At the DFT (r2SCAN) level, Mg16AuZn12 (space group Cm) shows an atomic volume of 18.0 Å3/atom.
At the DFT (r2SCAN) level, YSc2ZnC (space group P4/mmm) shows an atomic volume of 19.8 Å3/atom.
According to DFT (r2SCAN), Ba2HgTe3 (space group Pnma) has an atomic volume of 38.3 Å3/atom.
According to hybrid DFT (HSE06), MgScAlHfO6 (space group R3) has an atomic volume of 10.7 Å3/atom.
According to HSE12s, LuNi4Ge (space group F-43m) has an atomic volume of 13.1 Å3/atom.
At the DFT (LDA) level, SrCuGe3 (space group Fmm2) shows an atomic volume of 18.9 Å3/atom.
At the DFT (LDA) level, Ca2NH (space group P-3m1) shows an atomic volume of 15.2 Å3/atom. As measured, Ca2NH (Fd-3m) has a volume of 16.28 Å³/atom (293 K, diffraction).
According to HISS, GeF2 (space group P4/nmm) has an atomic volume of 12.5 Å3/atom. When GeF2 (P212121) is measured, the volume is 16.73 Å³/atom (diffraction).
At the DFT-PBEsol level, PbSnO3 (space group R3c) (remark: doubtful) shows an atomic volume of 13.6 Å3/atom. Measurements on PbSnO3 (Fd-3m) find a volume of 15.39 Å³/atom (diffraction).
At the DFT (r2SCAN) level, Mn3O2Se (space group C2/c) shows an atomic volume of 15.7 Å3/atom.
At the DFT-PBEsol level, W3Sn (space group Pm-3n) shows an atomic volume of 16.5 Å3/atom.
At the r2SCAN+D3(BJ) level, C6H10Se6 (space group C2) (at a pressure of 6 GPa) shows an atomic volume of 11.4 Å3/atom.